Fe on the Cu site in tantalum niobium copper silicide (TaNb4Cu4Si4) [#87] (1 in 8) was studied in r²SCAN, where its substitutional energy equals 0.46 eV. Within HSE06+SOC, conduction-band electrons in S3SeSnSr2 [#40] is found to have a maximum power factor per unit relaxation time (PF/τ) at 300 K of 2.4 ×10¹⁰ W/(m K² s), a maximum power factor per unit relaxation time (PF/τ) at 600 K of 6.1 ×10¹⁰ W/(m K² s) and a maximum power factor per unit relaxation time (PF/τ) at 900 K of 8.9 ×10¹⁰ W/(m K² s). NaO6ScSe2 [#62] was studied in optB88-vdW, where its theoretical energy band gap equals 3.79 eV. In the lab, it shows an optical gap of 5.5 eV (298 K, UV-vis diffuse reflectance). Within r2SCAN+D3(BJ), C12H12Cl4AuN2 [P-1] (at 2 GPa) is found to have a longest center-to-vertex distance in the C coordination polyhedron of 1.440 Å and a (V − V_0)/V_0 of -8.863 %. Ga2SSe2 [Imm2] (+2% biaxial strain in the (001) plane) was studied in LDA, where its energy relative to the unstrained structure equals 4.190 meV atom⁻¹ and its average in-plane stress (σ_xx + σ_yy)/2 (tensile > 0) equals 1.485 GPa. intermetallic TaW2(113) [#69] was studied in r2SCAN+rVV10, where its surface energy equals 3.61 J m-2. intermetallic Zr6MnBi2 [#189] was studied in r²SCAN, where its formation energy equals -0.34 eV per atom. A vacancy on the O sublattice in alpha-Al2O3 was studied in r2SCAN with HSE06 band edges, where its full width at half maximum of the emission band at 300 K for hole capture at charge 0 equals 0.88 eV.